Computed values

r2SCAN+rVV10 gives AgIn2SbTe2 in I-4m2 an atomic volume of 33.9 Å³ per atom.

In the lab, Mn15Si26 (I-42d) shows a volume of 12.18 Å³/atom (diffraction). GGA-PBE gives Mn15Si26 in I-42d an atomic volume of 11.9 Å³ per atom.

Experimentally, LiAlO2 (P41212) has a volume of 10.43 Å³/atom (345 K, diffraction). MACE-MPA-0 (machine-learned potential) predicts that lithium aluminate in I-42d (I-42d order) has an atomic volume of 10.5 Å³ per atom.

PET-OMAD-S (machine-learned potential) predicts that PdO2F in C2221 (-1.5% biaxial strain in the (010) plane) has an atomic volume of 11.1 Å³ per atom.

mBEEF gives MoAl in Cmcm an atomic volume of 14.9 Å³ per atom.

HSE06 gives TaAl2 in Cmmm an atomic volume of 16.0 Å³ per atom.

r²SCAN gives BaGa7 in C2/m an atomic volume of 21.7 Å³ per atom.

GGA-PBEsol gives CsRbPbBrI3 in Imm2 an atomic volume of 48.3 Å³ per atom.